Simulation summary

rhombohedral SeSr (R3m, No. 160), cell parameters taken from SrS by HSE06 → mean nearest-neighbour (NN) spacing 3.013 angstrom, mean Se-site bond distance (CN = 6) 3.029 angstrom
I-42d ZnSnSb2(100) on F-43m InAs(100), fit 3 by r²SCAN+rVV10 (remark: not checked against measurements) → hole barrier from ZnSnSb2 into InAs 0.65 eV, electron barrier from InAs into ZnSnSb2 0.68 eV
dolomite (C2CaMgO6) by optB86b-vdW, Reuss's bound, as under hydrostatic pressure → bulk modulus B_0 91 GPa [measured: bulk modulus = 94.1 GPa (dolomite, single crystal, high-pressure single-crystal X-ray diffraction)]
rhodium (110)/TiTc (110) junction by r²SCAN+rVV10 → interfacial work of separation 5.08 J/m^2, shortest nearest-neighbour distance across the interface 2.41 angstrom, work function of Rh minus that of TiTc -0.0719 eV
triclinic Al24Er4Pt9 (P-1, No. 2) by r2SCAN → volume 16.8 Å^3/atom
TaW2Mo5 (I4/mmm) by LDA → ΔH_f -0.07 eV atom⁻¹
chalcopyrite BeGeN2, (001) in-plane biaxial strain of +2.4%, no out-of-plane cell relaxation by TM → strain energy per atom 13.13 meV atom⁻¹, mean in-plane stress σ_∥ (positive = tensile) 9.643 GPa
hexagonal Ge2Mn3Sn (P6/mmm, No. 191) by r2SCAN → log-log slope of magnetic moment versus volume 1.31, bulk modulus of elasticity 68.2 GPa